Reported measurements

Measurements on K2RuNCl5O (P212121, Z = 4, diffraction) yield a cell volume of 948 Å³.
By experiment, one obtains for CoSe (NiAs type, P63/mmc, Z = 2) a cell volume of 59 Å³.